Calculated properties

[HSE06] RbAuI₃ (C2/m), geometry: r2SCAN-rVV10: calculated band gap = 0.86 eV [experiment: band gap 1.11 eV (distorted double perovskite, monoclinic, powder absorption spectroscopy)]
[r2SCAN+U+rVV10] Mg₃CoBr₈ (R-3m): mean Bader basin volume (Mg) = 5.8 Å³, mean Bader basin volume (Co) = 11.6 Å³, mean Bader basin volume (Br) = 35.4 Å³
[HSE06] silicon ditelluride, Si-site Sn in a sheet, substituted fraction x = 1/8: calculated widest gap near the Fermi level = 1.964 eV, calculated gap between filled and empty levels = 1.964 eV
[r2SCAN] La₂IrPdAg (P4/nmm): mean Bader basin volume (La) = 22.2 Å³, mean Bader basin volume (Ir) = 31.2 Å³, mean Bader basin volume (Pd) = 25.5 Å³, mean Bader basin volume (Ag) = 19.9 Å³
[PBEsol] SrAu₂GeS₂Se₂ (P2₁2₁2), P21212 site ordering, fraction of unlike pairs = 46% (remark: doubtful: it relaxed to a cell whose proportions differ from the given one's by over 8%): volume = 25.2 Å³ per atom
[r2SCAN] MoCrB₄ (P3m1): energy of formation = -0.36 eV per atom
[r2SCAN] RbSc(SeO₃)₂ (P6₃mc): hole Frohlich coupling = 7.19, mean longitudinal polar phonon = 52 meV
[SCAN] AlGeTe₂ (R-3m): density of states within about 0.2 eV of the Fermi level = 0.329 states/eV per atom, mean Fermi velocity = 8.237 10⁵ m/s
[r2SCAN+rVV10] CH₆Cl₅Hg₂N₃ (C222₁): electrons per atom (filled shells, Hg 5d) = 9.9, band centre from the valence band top (filled shells, Hg 5d) = -5.50 eV, electrons per atom (filled shells, C 2p) = 1.8, band centre from the valence band top (filled shells, C 2p) = -6.22 eV, electrons per atom (filled shells, N 2p) = 4.2, band centre from the valence band top (filled shells, N 2p) = -5.02 eV
[r2SCAN] Pd₂Pt₆Al (P4₂/mnm): mean Bader charge (Pd) = -0.08 e, mean Bader charge (Pt) = -0.34 e, mean Bader charge (Al) = 2.18 e
[r2SCAN] SrPb₃Hf₃TeO₁₃ (R3m), spin-paired calculation: bulk modulus = 117 GPa
[AM05] PdPtNi₈ (P4/m) (remark: doubtful: it includes the strain energy of another functional's geometry): energy of mixing from PtNi4 and PdNi4 in the I4/m structure = 0.516 meV/atom
[r2SCAN] NaAcOsO₆ (P312), recoil-free γ-ray resonance absorption by osmium-189: isomer shift against a source of ¹⁸⁹Ir (Os) = -2.80 mm/s
[DD-RSH-CAM] Cu₂SiS₃ (Cmc2₁), S self-interstitial (remark: further charges may be stable): transition level above valence band (0/-2) = 2.19 eV, transition level below conduction band (0/-2) = 0.82 eV
[r2SCAN] Ba₂AgAu₃In₄ (P-4m2): plasma frequency = 4.25 eV, rms Fermi velocity = 5.60 ×10⁵ m/s, resistivity times mean free path = 16.3 ×10⁻¹⁶ Ω m², lowest plasma frequency = 3.56 eV, highest plasma frequency = 4.56 eV, resistivity times mean free path along best axis = 13.3 ×10⁻¹⁶ Ω m²
[MACE-MPA-0 (machine-learned potential)] Pt₂AuIn (P4/mmm): volume = 17.2 Å³ per atom